{"compound": "HfNbZn6", "space_group": "P4/mmm", "method": "DFT-PBEsol", "mean atomic volume [Å3/atom]": 15.1}
{"compound": "Yb3Pd4Ge4", "space_group": "Immm", "method": "DFT-r2SCAN", "mean atomic volume [Å3/atom]": 18.5}
{"compound": "Tl3Cu2Br7", "space_group": "I4/mmm", "method": "r2SCAN+rVV10", "mean atomic volume [Å3/atom]": 27.8}
{"compound": "CdIrLi2", "space_group": "I4/mmm", "method": "DFT-r2SCAN", "mean atomic volume [Å3/atom]": 14.6}
{"compound": "YAlSe3", "space_group": "Cm", "method": "r2SCAN+rVV10", "mean atomic volume [Å3/atom]": 27.6}
{"compound": "InSc2Hf", "space_group": "P4/mmm", "method": "r2SCAN+SOC", "mean atomic volume [Å3/atom]": 22.7}
{"compound": "Ti2ZnAl", "space_group": "I4/mmm", "method": "HSE12", "mean atomic volume [Å3/atom]": 15.7}
{"compound": "α-Mg2V2O7", "space_group": "P21/c", "method": "DFT-r2SCAN", "mean atomic volume [Å3/atom]": 11.7, "expt.": "volume = 11.74 Å³/atom (diffraction)"}
{"compound": "SrAs2", "space_group": "Pnma", "method": "r2SCAN+rVV10", "mean atomic volume [Å3/atom]": 25.6}
{"compound": "Ti6ZnSb", "space_group": "Pm-3", "method": "r2SCAN+rVV10", "mean atomic volume [Å3/atom]": 16.8}
{"compound": "Rb8Bi2Se", "space_group": "Immm", "method": "r2SCAN+rVV10", "mean atomic volume [Å3/atom]": 44.4}
{"compound": "Cr3PdN", "space_group": "P-4m2", "method": "DFT-r2SCAN", "mean atomic volume [Å3/atom]": 12.6}
{"compound": "wurtzite BP", "space_group": "P63mc", "system": "-1.6% uniaxial strain along [11-20]", "method": "vdW-DF3-opt2", "mean atomic volume [Å3/atom]": 11.5, "expt.": "unstrained BP (F-43m): volume = 11.77 Å³/atom (diffraction)"}
{"compound": "iron(II) dihydrogen diphosphate", "space_group": "C2/c", "method": "r2SCAN+U", "mean atomic volume [Å3/atom]": 10.5}
{"compound": "Cu2CdGeSe2Te2", "space_group": "C2", "system": "-2.4% biaxial strain in the (010) plane", "method": "GAM", "mean atomic volume [Å3/atom]": 27.8}
{"compound": "Fe4Ni15Sn", "space_group": "P4/mmm", "method": "DFT-r2SCAN", "mean atomic volume [Å3/atom]": 11.2}